DFT results

compound  space group  case  functional  remark  result  observed
Ni6SnSb  P-6m2  1 + 1 superlattice  DFT-PBEsol  -  density of electronic states g(E) within roughly 0.4 eV on either side of the Fermi level 0.769 states/eV per atom  -
BaCa2Al9  R-3m, #166  Ba 3d core electrons, reference: barium, in space group 229  DFT-r2SCAN  -  BE relative to E_F 778.91 eV; core-level ΔE_b -1.59 eV; core-level shift excluding final-state screening -1.77 eV; final-state part of the XPS binding energy shift 0.18 eV  -
Sr2RhSi  R3m, #160  -  r2SCAN+rVV10  -  ρ × λ (worst axis) 55.4 ×10⁻¹⁶ Ω m²  -
Cs2CuCl4  Pnma, #62  -  r2SCAN+rVV10 and HSE06  -  high-frequency dielectric constant 2.80; ionic dielectric constant 3.38; n 1.67; optical anisotropy Δn 0.051; sub-bandgap reflectance 0.063; optical polarizability 19.8 Å³ per formula unit  refractive index 1.625 (at 589 nm, least principal value)
non-crystalline (SiO2)0.38(BaO)0.28(PbO)0.22(TeO2)0.12  -  -  r2SCAN+rVV10  a learned potential made the glass  average Z*(Ba) 2.73 e; average Z*(O) -1.97 e; average Z*(Pb) 2.76 e; average Z*(Si) 3.11 e; average Z*(Te) 3.22 e  -
MoGe2  P6_222, #180  -  DFT-r2SCAN  -  atomic volume 15 Å³ per atom  MoGe2 (Pnma): volume 15.65 Å³/atom (diffraction)
C14H34N12O12S4  P-1  -  r2SCAN+rVV10 shifted to the HSE06 gap  -  refractive index n (λ → ∞) 1.66; high-frequency dielectric constant 2.77; refractive index at 589 nm 1.69; static electronic birefringence 0.218; Δn(589 nm) 0.239; Abbe number (ν_d) 37  -
Sc2OSe2  C2/m, #12  -  r2SCAN + SOC  -  thermoelectric power of the undoped crystal along its lowest-resistivity direction at 900 K 206 μV K⁻¹; thermopower S at 900 K (undoped, direction of second-highest electrical conductivity) -359 μV K⁻¹; S (undoped, third-best conducting axis, 900 K) 563 μV K⁻¹  -
BaMgTe2O7  Ama2, #40  As on the O site (site 1 of 5), 1/28 substitution  DFT-PBEsol  -  net μ_spin per cell 1 μ_B; largest local magnetic moment (spin contribution) 0.415 μ_B  -
AgSn2SeS3  R-3m, #166  -  r2SCAN+rVV10  -  transverse contraction ratio 0.40; density 5.19 g cm⁻³  -
SrGaS3  P-1, #2  -  DFT-r2SCAN  -  E above hull 81 meV/atom; cohesive energy 4.08 eV/atom; density 3.51 g cm⁻³  -
non-crystalline Si20Sb28Te30Se22 (at.%)  -  -  r2SCAN+rVV10  a learned potential made the glass  harmonic phonon specific heat at 100 K 0.182 J g⁻¹ K⁻¹; harmonic phonon specific heat at 150 K 0.212 J g⁻¹ K⁻¹; harmonic phonon specific heat at 200 K 0.229 J g⁻¹ K⁻¹; harmonic phonon specific heat at 250 K 0.238 J g⁻¹ K⁻¹; harmonic phonon specific heat at room temperature 0.245 J g⁻¹ K⁻¹; harmonic phonon specific heat at 400 K 0.251 J g⁻¹ K⁻¹  -
Ba3In2Sn9  Immm, #71  -  DFT-r2SCAN  -  Fermi-level DOS projected onto Ba 5d orbitals (per eV per Ba atom) 0.30; Fermi-level DOS projected onto In 5s orbitals (per eV per In atom) 0.12; Fermi-level DOS projected onto In 5p orbitals (per eV per In atom) 0.22; Fermi-level DOS projected onto Sn 5s orbitals (per eV per Sn atom) 0.075; Fermi-level DOS projected onto Sn 5p orbitals (per eV per Sn atom) 0.30  -
Ag3PO4(100) covered by MgO(100)  -  -  r2SCAN+rVV10  -  ideal work of separation (W_sep) 0.96 J/m^2; shortest distance across the interface 2.11 angstrom; interface dipole (ID) -0.27 eV  -
BaSbAsO6  P312, #149  -  DFT-r2SCAN  -  max. phonon frequency 721 cm⁻¹; maximum longitudinal phonon frequency at the Gamma point 721 cm⁻¹; mean phonon frequency 387 cm⁻¹; equivalent Debye temperature for the first phonon frequency moment 743 K; largest frequency gap in the phonon band structure 49 cm⁻¹; E_ZPE 72.1 meV/atom  -
Ta2WB6  R-3m  -  DFT-PBEsol  -  bulk modulus 320 GPa  -
Ti2Mn2Ru  R-3m  -  DFT-r2SCAN  doubtful  density of electronic states g(E) within roughly 0.2 eV on either side of the Fermi level 0.857 states/eV per atom; spin polarization near the Fermi level -31.80 %; largest local magnetic moment (spin contribution) 3.557 μ_B  -
Ba4Ti3O10  Fmm2, #42  Ho on the Ba site, growth environment most conducive to this defect, lattice site 8c (0, 0.07, 0)  r2SCAN with HSE06 band edges  further charges may be stable  midgap formation energy -0.69 eV  -
RbSbS2  P-1  Cr on Sb's site, site 2i at 0.28 0.99 0.59  r2SCAN+rVV10 with HSE06 band edges  further charges may be stable  number of unpaired electrons in the +1 charge state 2; number of unpaired electrons in the 0 charge state 3; number of unpaired electrons in the -1 charge state 4  -
C6H6N2O2  P21/c  -  r2SCAN+rVV10  -  ΔE(VB1–VB2) 0.14 eV  -
Ag(O2)F  P2_1, #4  -  r2SCAN+rVV10  -  shear modulus of elasticity 12.4 GPa; Young modulus 33.1 GPa; transverse contraction ratio 0.34; density 4.91 g cm⁻³; bulk modulus of elasticity 32.3 GPa; A^U 0.92  -
Fe5Al3  Cmmm, #65  -  r2SCAN + SOC  -  spin-only magnetisation 1.41 T  -
K3In3RuO8  R-3m, #166  -  DFT-r2SCAN  -  mean net atomic charge of K from Bader analysis 0.84 e; mean net atomic charge of In from Bader analysis 1.89 e; mean net atomic charge of Ru from Bader analysis 1.81 e; mean net atomic charge of O from Bader analysis -1.25 e  -
ZrRhAuZn  I-4m2  -  MACE-MPA-0 (machine-learned potential)  -  atomic volume 17 Å³ per atom  -